Computed values

According to HSE06@PBE, zinc-blende gallium phosphide (+0.5% (001) biaxial strain) has a calculated band gap Eg of 2.16 eV. Measurements on unstrained GaP (zincblende, F-43m) find a band gap of 2.25 eV (indirect).
According to r2SCAN, Y2Ir3Ga3 (Im-3m) (no spin) has a calculated band gap Eg of 0.00 eV.
According to a study of an altermagnet's splitting in HSE06 (with r2SCAN's k-mesh correction), MnGeN2 (Pna21) (remark: from a coarse k-mesh) has a mean altermagnetic spin-splitting energy calculated with the HSE06 hybrid functional of 0.021 eV.
At the r2SCAN level, LuTaO₄ (lutetium tantalate) (I4₁/amd, no. 141) shows a modulus of rigidity (G) of 33 GPa and an elastic modulus (E) of 92 GPa.
At the PBEsol level, a (110)-cut slab of InAs (indium arsenide) (thickness ≈ 9 Å, Sb substituted for the outermost As) shows a calculated band gap Eg of 0.60 eV.
At the HSE06 level, β-tantalum oxynitride shows a calculated direct gap Eg^dir of 3.40 eV, a D_calc of 11.01 g cm⁻³ and a formation energy ΔEcp relative to the most competing phases of -38 meV atom⁻¹. When it is measured, the smallest direct gap is 2.67 eV (powder, optical).
At the PBE level, ordered DyOI₀.₅Br₀.₅ (Pmma, no. 51) shows a D_calc of 5.58 g cm⁻³ and a formation energy ΔEcp relative to the most competing phases of 630 meV atom⁻¹.
At the PBE level, Ta₂OsIrSi₂ (P2₁/m, no. 11) shows a net magnetization of 0.00 μB/atom.
At the MACE-MPA-0 (machine-learned potential) level, rock-salt TaC (Fm-3m) (-1.6% biaxial strain in the (001) plane) shows an energy relative to the unstrained structure of 15.74 meV atom⁻¹ and a ⟨σ∥⟩ (tension positive) of -14.63 GPa.
At the spin-polarised G₀W₀@r2SCAN level, CdNi₂O₃ (P-3m1, no. 164) (start: r²SCAN) shows an energy separation from the CBM up to the lowest empty d state in one-shot GW on r2SCAN of 2.04 eV.
According to PBE, diamond cubic Si (Fd-3m) has a cell volume per atom of 20.4 A^3/atom. In experiments on Si (Fd-3m), the volume is 20.02 Å³/atom (diffraction).
At the PBE level, Y substituting for Ta in a sheet of TaSe2 (8.33% Y) shows a mean density of states in a window of roughly ±0.4 eV centred on EF of 0.565 states/eV per atom.
According to r2SCAN, K₂CdGe₂F₁₂ (P-4, no. 81) has a ΔHf of -2.80 eV/atom.
According to PBEsol, B4 magnesium sulfide has a minimum optical phonon frequency ω_min at the Γ point (imaginary modes negative) of 84.87 1/cm, a Tr(κL)/3 at 300 K of 30.41 W/mK, a lattice thermal conductivity κ⊥ (normal to c) at 300 K of 30.07 W/mK, a lattice thermal conductivity κL along c at 300 K of 31.10 W/mK and a Tr(κL)/3 at 300 K with zero isotopic mass variance of 31.80 W/mK.
At the PBEsol level, TlBiSe2 (R-3m) shows an elastic stiffness coefficient c44 of 32.55 GPa, a Poisson's ratio (Hill) of 0.273, a longitudinal wave velocity of the polycrystalline aggregate of 2.979 km/s, a transverse sound velocity vt of the polycrystalline aggregate of 1.665 km/s and an elastic Debye temperature θD of 180.2 K.
According to r2SCAN+rVV10, harmonic, Rb3Mo7S14F3 (P-1) has a r2SCAN-calculated lowest optical vibrational frequency at Γ (minus sign for imaginary modes) of 5 1/cm, a highest zone-centre mode frequency from r²SCAN, neglecting LO–TO splitting of 475 1/cm, a lowest cell-doubling phonon frequency (r2SCAN, negative if imaginary) of 3 1/cm, a r2SCAN most negative phonon frequency (0 if no imaginary modes) of 0 1/cm, a maximum phonon frequency (r2SCAN) of 475 1/cm and an avg. phonon freq. (DFT, r2SCAN) of 257 1/cm.